The electron affinity of yttrium (Y) is 0.31 eV.

Zirconium (Zr)'s electron affinity is 0.43 eV.

The measured electron affinity of niobium (Nb) is 0.92 eV.

The element molybdenum (Mo) has an electron affinity of 0.75 eV.